Calculated properties

When Ho2Te3 [Fddd] is calculated with r2SCAN+rVV10, the effective mass of holes in the b direction is 0.46 m_e, the mh* along a is 0.46 m_e and the hole effective mass along the c axis is 0.48 m_e. When the La-Ga-Al compound La5Ga5Al2 [C2/m, No. 12] is calculated with r²SCAN, the interband imaginary permittivity ε″ at 0.5 eV is 53, the interband imaginary permittivity ε″ at 0.75 eV is 38, the interband imaginary permittivity ε″ at 1 eV is 31, the interband imaginary permittivity ε″ at 1.25 eV is 27, the interband imaginary permittivity ε″ at 1.5 eV is 23 and the interband imaginary permittivity ε″ at 2 eV is 20. We ran r²SCAN on double perovskite InBa2SbO6 (T/K = 600) and found that its κL is 2.5 W m-1 K-1, its kL (no isotope scattering) is 2.5 W m-1 K-1, its phonon thermal conductivity for a grain size of 100 nm is 2.3 W m-1 K-1, its phonon thermal diffusivity Dph is 0.92 mm²/s, its isochoric heat capacity Cv is 2.75 MJ/(m³ K) and its Cv-weighted anharmonic phonon linewidth as % of frequency is 6.6. When positive charge carriers (holes) in KNO3 phase IV is calculated with HSE06+SOC (remark: The holes are so heavy that they may hop rather than move in bands, which the calculation assumes), the thermoelectric power (TEP) at 300 K with doping of 1e+18 per cubic centimetre is 795 μV K⁻¹, the thermoelectric power (TEP) at 300 K with doping of 1e+19 per cubic centimetre is 597 μV K⁻¹, the thermoelectric power (TEP) at 300 K with doping of 1e+20 per cubic centimetre is 399 μV K⁻¹ and the thermoelectric power (TEP) at 300 K with doping of 1e+21 per cubic centimetre is 204 μV K⁻¹. When chalcopyrite GaCuS2 is calculated with r2SCAN-L, the computed smallest direct band-gap energy Eg,dir is 0.97 eV. Experiment gives it a band gap of 2.33 eV. We ran optB86b-vdW on RbH3Se2O6 [P2_12_12_1, No. 19] and found that its lattice parameter a is 5.915 Å, its lattice parameter b is 6.178 Å and its unit-cell edge length c is 17.782 Å. Experiment gives RbH3Se2O6 (P212121) a = 5.919, b = 6.252, c = 17.951 Å (diffraction, on the paper's own axes). We ran HSE on the (110) facet of lanthanum platinum tin phosphide LaPt2SnP [P4/nmm, No. 129] (4.5 Å slab) (remark: doubtful) and found that its DOS near EF (about ±0.2 eV) is 0.477 states/eV per atom. When a-Ge–Te–Se (32 at.% Ge, 47 at.% Te and 21 at.% Se) is calculated with r²SCAN (remark: a learned potential made the glass), the total dielectric constant (electronic + ionic) is 19.139. We ran r²SCAN on cubic Laves phase Ir2La and found that its maximum phonon frequency is 188 cm^-1, its phonon band centre is 107 cm^-1, its TD derived from the average phonon frequency is 205 K, its largest gap in the phonon spectrum is 0 cm^-1, its zero-point energy (ZPE) is 19.9 meV/atom and its cv at 298 K is 0.140 J g⁻¹ K⁻¹. We ran SOGGA on the (10-10) facet of Sc-Pd-Ga compound Sc2PdGa3 [P6_3/mmc, No. 194] (13.7 Å slab) and found that its DOS near EF (about ±0.2 eV) is 0.841 states/eV per atom. When dilute-limit Ta incorporation in tungsten cobalt phosphide WCoP [Pnma, No. 62] is calculated with r²SCAN (remark: it replaces W), the E_sol at the solubility limit is 0.19 eV and the relaxation volume ΔV_rel is 1.5 Å³ per solute atom. When NH4InI3 [Pmm2] is calculated with r2SCAN+rVV10, the average Bader volume of N is 17.6 Å3, the average Bader volume of H is 4.2 Å3, the average Bader volume of In is 21.0 Å3 and the average Bader volume of I is 52.5 Å3. We ran r²SCAN on the Ti-Rh-Au compound Ti5Rh6Au [Immm, No. 71] and found that its ħω_p is 2.90 eV, its r.m.s. Fermi speed is 2.71 ×10⁵ m/s, its ρ0λ product is 18.0 ×10⁻¹⁶ Ω m², its plasma frequency along the direction where it is lowest is 2.40 eV, its ħω_p (max) is 3.69 eV and its ρλ product along the best axis is 11.2 ×10⁻¹⁶ Ω m². We ran r²SCAN on the Sc-Mn-Sn compound Sc6Mn2Sn [Immm, No. 71] and found that its atomic volume is 21.8 A^3/atom. When TbIrSi3 [I4mm] is calculated with r²SCAN, the mean imaginary part of the interband dielectric function from 800 to 2500 nm is 27. When the francium nickel iodide Fr2NiI5 [I4mm, No. 107] is calculated with r2SCAN+U+rVV10, the Curie temperature (Tc) is 82 K, the magnetic transition temperature (MFA) is 104 K, the Weiss temperature is 104 K, the magnon bandwidth is 98 meV, the magnon stiffness constant D is 561 meV Å² and the A_exch is 0.62 pJ/m. We ran r²SCAN on the W-Rh compound WRh3 [P6_3/mmc, No. 194] (T/K = 600) (remark: metallic, and in good metals electrons carry most of the heat; by r2SCAN, their part is 34 W/(m K) at 300 K; the lattice part leaves out scattering by electrons, so may be too high) and found that its phonon thermal conductivity along the a axis is 5.6 W m-1 K-1, its lattice thermal conductivity κl in the b direction is 5.6 W m-1 K-1 and its κL,c is 9.4 W m-1 K-1. We ran r2SCAN+rVV10 on the rubidium gold oxide Rb12Au6O [R-3, No. 148] and found that its computed band gap Eg is 0.00 eV. When the cesium copper scandium chloride CsCuScCl5 [C2/c, No. 15] is calculated with r2SCAN+rVV10, the effective mass of holes in the b direction is 4.6 m_e, the m* of holes at 10° from the a-axis is 7.2 m_e and the hole effective mass at 10° from the normal to the ab plane is 18 m_e. We ran r2SCAN+SOC on Zn3In2S6 [P3m1] (remark: The undoped crystal's own electrons and holes change the coefficient by 10 μV/K or more up to 10¹⁹ per cm³ at 600 K and up to 10¹⁹ at 900 K, and the second set's often at heavier doping and lower temperature too. Those values, of which some even have their sign reversed, hang on the gap, and on giving electrons and holes the same relaxation time. r2SCAN usually makes a gap too narrow. HSE06 gives these bands a gap of 0.74 eV) and found that its number density of carriers of each sign without doping at 300 K is 1.9e+16 per cm³, its number density of carriers of each sign without doping at 600 K is 1.2e+18 per cm³ and its number density of carriers of each sign without doping at 900 K is 6.6e+18 per cm³. When TiZrSiGe [Pm, No. 6] is calculated with HSE, the computed band gap Eg is 0.00 eV. When the silver self-interstitial (Ag_{i}) in potassium silver arsenide K3Ag3As2 [R-3m, No. 166] is calculated with r2SCAN+rVV10 with HSE06 band edges, the no. of unpaired electrons for defect charge +1 is 0.00 and the no. of unpaired electrons for defect charge 0 is 1. When LaAsO3 [P2_1/m, No. 11] is calculated with evGW0 from r2SCAN, the smallest direct gap from eigenvalue self-consistent GW0 is 5.29 eV. We ran Meep, on r2SCAN on the lithium manganese oxide LiMn3O6 [Cm, No. 8] (gap: own, wavelength: 248, period: 100, width: 30, height: 150) and found that its WGP ER (λ = 248 nm) is 37.5 dB and its transmission of the wire grid at 248 nm is 43 %.